Simulation summary

We ran rVV10 on Nb2TiSe6 in C2/m and found that its average DOS within approximately ±0.2 eV of the Fermi level is 0.615 states/eV per atom.

When Fe2RuI8 in C2/m is calculated with r²SCAN+U+rVV10, the largest local spin moment inside an integration sphere is 3.70 μ_B.

We ran r²SCAN+rVV10 on a Cu (100)/tetragonal PbTiO3 (100) junction and found that its minimum distance across the interface d_min is 2.04 Å and its interfacial dipole is 0.92 eV.

When YbCd3O4 in Cmmm is calculated with r2SCAN meta-GGA, the reflectance (λ = 450 nm) is 11 %, the reflectance (λ = 550 nm) is 8 %, the reflectance (λ = 633 nm) is 6 % and the reflectance (λ = 650 nm) is 5 %.

We ran r²SCAN+rVV10 on a NbAs (001)/Ca2ZnN2 (001) junction and found that its minimum distance across the interface d_min is 2.01 Å.

When Sc2NiSi2 in P4/mbm is calculated with r2SCAN meta-GGA, the average QTAIM charge of Sc is 1.46 e, the average QTAIM charge of Ni is -0.90 e and the average QTAIM charge of Si is -1.01 e.

When K2LiInAs2 in Cmce is calculated with r²SCAN+rVV10, the mean atomic volume is 26.4 A^3/atom. In the lab, K2LiInAs2 (Cmce) shows a volume of 26.55 Å³/atom (diffraction).

When Y5Al4 in P2_1/c is calculated with r2SCAN meta-GGA, the average Bader volume per Y atom is 19.1 Å³ and the average Bader volume per Al atom is 35.9 Å³.

We ran HSE06 hybrid DFT on Hf4N in Pm-3m (uniaxial strain ε = -0.75% along [001]) and found that its lowest q = 0 optical phonon frequency ν_opt (minus sign if imaginary) is 83.43 cm-1.

When SrAg2Si2 in I4/mmm is calculated with r2SCAN meta-GGA, the average Bader volume per Sr atom is 18.2 Å³, the average Bader volume per Ag atom is 20.8 Å³ and the average Bader volume per Si atom is 20.6 Å³.

We ran HISS on Be3ZnO4(100) in I-42m (8.0-Å-thick slab) and found that its surface EA is 5.59 eV.

We ran r²SCAN shifted to the HSE06 gap on Rb2Cd3(SO4)3(OH)2·2H2O in Cmc21 and found that its long-wavelength refractive index is 1.60, its ε_inf is 2.55, its real part of the complex refractive index at 589 nm is 1.61, its long-wavelength birefringence is 0.016, its Δn(589 nm) is 0.016 and its Abbe's number is 66.

When LiLa2FeO6 in R-3 is calculated with AM05 (remark: not the ground state), the maximum local spin moment is 2.321 μ_B.

We ran r2SCAN meta-GGA on ordered Zr1.5Ti0.5Cu in P4/mmm and found that its Zr 4d orbital occupancy per atom is 3.3, its barycentre of the filled part of the Zr 4d band referenced to the Fermi energy is -1.76 eV, its Ti 3d orbital occupancy per atom is 2.8, its barycentre of the filled part of the Ti 3d band referenced to the Fermi energy is -1.07 eV, its Cu 3d orbital occupancy per atom is 9.6 and its barycentre of the filled part of the Cu 3d band referenced to the Fermi energy is -3.44 eV.

When ordered TlI0.5Cl0.5 in R3m is calculated with r²SCAN+rVV10 shifted to the HSE06 gap, the direct absorption edge (α = 1 μm⁻¹) is 3.15 eV, the calculated optical absorption onset relative to Eg is 0.43 eV, the direct absorption edge (α = 10 μm⁻¹) is 3.54 eV, the coefficient of direct absorption for 589 nm light is 0.00 per μm and the ideal solar cell efficiency for a 0.5 μm thick absorber with direct absorption only is 3.9 %.

When ZrGeMoO6 in P4_2nm is calculated with r²SCAN+U, the unsigned quadrupole coupling constant (QCC) of Ge is 8.27 MHz, the frequency of the uppermost Ge NQR line is 1.37 MHz, the molybdenum electric field gradient (Vzz) is -17.4 ×10²¹ V/m², the asymmetry parameter η of the Mo EFG tensor is 0.68, the unsigned quadrupole coupling constant (QCC) of Mo is 9.26 MHz and the frequency of the uppermost Mo NQR line is 2.58 MHz.